Calculated properties

Sc₅Ni₂Pt [I4/mcm] by r2SCAN => Im ε_inter at ħω = 3 eV 13, Im ε_inter at ħω = 5 eV 8.0
Rb₂WF₄Cl₂ [C2/m], I substituting for Cl, sublattice concentration 1/8 by r2SCAN => cell parameter a 12.42 Å, b 6.335 Å, c-axis lattice parameter 5.102 Å, average nearest-neighbor distance at the doped site 2.745 Å, change in cell volume per atom 4.137 %
Sb₂S₃ [P-1], S on the Sb site, Wyckoff position 2i (0.06, 0.14, 0.15) by DD-RSH-CAM => (+/−) thermodynamic transition level above the valence band edge 1.37 eV, (+/−) thermodynamic transition level below the conduction band edge 1.36 eV
Na₂LiLaBr₆ [R3] by r2SCAN+rVV10 shifted to the HSE06 gap => refractive index extrapolated to infinite wavelength 1.75, electronic part of the relative permittivity (ε_el) 3.07, refractive index at a wavelength of 589 nm 1.78, optical anisotropy Δn in the long-wavelength limit 0.002, birefringence at 589 nm 0.002, V_d 35
Sc₂RuBi [P4/mmm] by r2SCAN => resistivity × MFP, worst axis 33.1 ×10⁻¹⁶ Ω m²
In₄BiSb₃ [P-43m] by CAM-B3LYP => calculated energy band gap 1.69 eV
Zr₂IrAl [P2₁/m] by r2SCAN => resistivity × MFP, worst axis 23.9 ×10⁻¹⁶ Ω m²
IrAsP [P2₁] by r2SCAN => E_hull 37 meV atom⁻¹, E_coh 5.14 eV atom⁻¹, mass density 10.05 g/cm3, formation energy per atom including spin-orbit coupling -0.671 eV atom⁻¹
Ba₄B₁₁O₂₀F [Cmc2₁] by r2SCAN (remark: signs depend on the cell's orientation) => d32 (SHG) -0.90 pm/V, d33 (SHG) 0.67 pm/V, d31 (SHG) 0.09 pm/V
Ti₂GeN [R-3m] by HSE06 (remark: without LO-TO splitting) => ω_max(Γ) 623 cm^-1
K₂Fe₂O(BO₃)₂ [P321] by r2SCAN+U => rigidity modulus 18.3 GPa, E-modulus 48.6 GPa, Poisson's ratio 0.33, mass density 2.82 g/cm3, modulus of hydrostatic compression 45.3 GPa, Ranganathan–Ostoja-Starzewski anisotropy index 1.2
Ba₄AgSb₃O₁₂ [Im-3m] by HSE06 + spin-orbit coupling => relaxation-time-normalized electrical conductivity of the undoped crystal at 900 K 0.0039 ×10¹⁸ per Ω m s
SrZnO₂ [Pnma] by HSE06 => calculated minimum direct band gap 3.89 eV [observed: SrZnO2 (Pnma): band gap 3.95 eV (nanostructure, optical absorption edge)]
NaBrO₃ [P2₁3], hole carriers by HSE06 + spin-orbit coupling (remark: The holes are so heavy that they may hop rather than move in bands, which the calculation assumes) => absolute Seebeck coefficient S(T = 300 K) at doping level N = 1e+18 cm⁻³ 808 uV/K, absolute Seebeck coefficient S(T = 300 K) at doping level N = 1e+19 cm⁻³ 609 uV/K, absolute Seebeck coefficient S(T = 300 K) at doping level N = 1e+20 cm⁻³ 410 uV/K, absolute Seebeck coefficient S(T = 300 K) at doping level N = 1e+21 cm⁻³ 209 uV/K
WNiB₂ [C2/m] by Meep, on r2SCAN => dense-line contrast of the mask 96.0 %, mask ΔBF between two pitches 5.7 nm
NiZnGa [Amm2] by r2SCAN (remark: without LO-TO splitting) => ω_max(Γ) 298 cm^-1
cubic PbS (100) grown on cubic MgSe (100) by r2SCAN+rVV10 with HSE06 band edges => VBO (PbS − MgSe) 0.422 eV, CBO (PbS − MgSe) -1.67 eV
SbP2 [C2/m] by r2SCAN+rVV10 => Im ε_inter at ħω = 3 eV 9.6, Im ε_inter at ħω = 5 eV 14
Ta₇Mn₆ [R-3m] by r2SCAN => density of states at the Fermi energy including spin-orbit interaction 0.82 per eV per atom, cohesive energy with SOC 5.62 eV atom⁻¹
Sr₃CeS₇ [Imm2] by r2SCAN+rVV10 => rigidity modulus 27 GPa, E-modulus 69 GPa
SrRh₂B₂N [I4/mmm] by r2SCAN => bulk modulus K 186 GPa
Zr₃Au₄Zn₄ [Immm] by r2SCAN => mean Bader effective charge Q_B of Zr 1.49 e, mean Bader effective charge Q_B of Au -1.18 e, mean Bader effective charge Q_B of Zn 0.06 e
orthorhombic Mg₂SiO₄ (100) grown on enargite Cu₃AsS₄ (110) by r2SCAN+rVV10 with HSE06 band edges => VBO (Mg₂SiO₄ − Cu₃AsS₄) -1.83 eV, CBO (Mg₂SiO₄ − Cu₃AsS₄) 3.99 eV
Sr8Rh3TaO16 [I-4] by r2SCAN => mean Bader effective charge Q_B of Sr 1.60 e, mean Bader effective charge Q_B of Rh 1.53 e, mean Bader effective charge Q_B of Ta 2.92 e, mean Bader effective charge Q_B of O -1.27 e
LaNi₅Ge₃ [Cmcm] by r2SCAN => heat of formation -0.52 eV atom⁻¹
cubic Ag₃PO₄ (110) on top of cubic InAs (110) by r2SCAN+rVV10 => separation work 1.04 J m⁻², minimum distance across the interface d_min 2.20 Å, interfacial dipole shift -0.28 eV
Sc₇In₃ [Cmmm] by r2SCAN+rVV10 => maximum on-site magnetic moment 0.52 Bohr magnetons, magnetic polarization J 0.00 T, absolute spin polarisation at the Fermi level 0.00 %, energy advantage of parallel spin alignment over the best alternative arrangement -9 meV per magnetic atom
CrMnNi₆ [P4/mmm] by r2SCAN => volume scaling exponent of the magnetic moment 1.09, modulus of hydrostatic compression 193 GPa
Ta6S [P-1] by r2SCAN => density of states at the Fermi energy including spin-orbit interaction 0.52 per eV per atom, cohesive energy with SOC 7.19 eV atom⁻¹
Sc₆CuSe₂ [P-62m] by r2SCAN => avg. Bader vol. (Sc) 14.8 Å^3, avg. Bader vol. (Cu) 31.3 Å^3, avg. Bader vol. (Se) 29.4 Å^3
YPd2Al [P63/mmc], (0001) surface, ending in Pd over Al by r2SCAN => E_vac − E_F 4.44 eV
Cs₄PtAs₂ [R-3m] by r2SCAN+rVV10 => E_hull 4 meV atom⁻¹, E_coh 2.73 eV atom⁻¹, mass density 4.79 g/cm3, formation energy per atom including spin-orbit coupling -0.529 eV atom⁻¹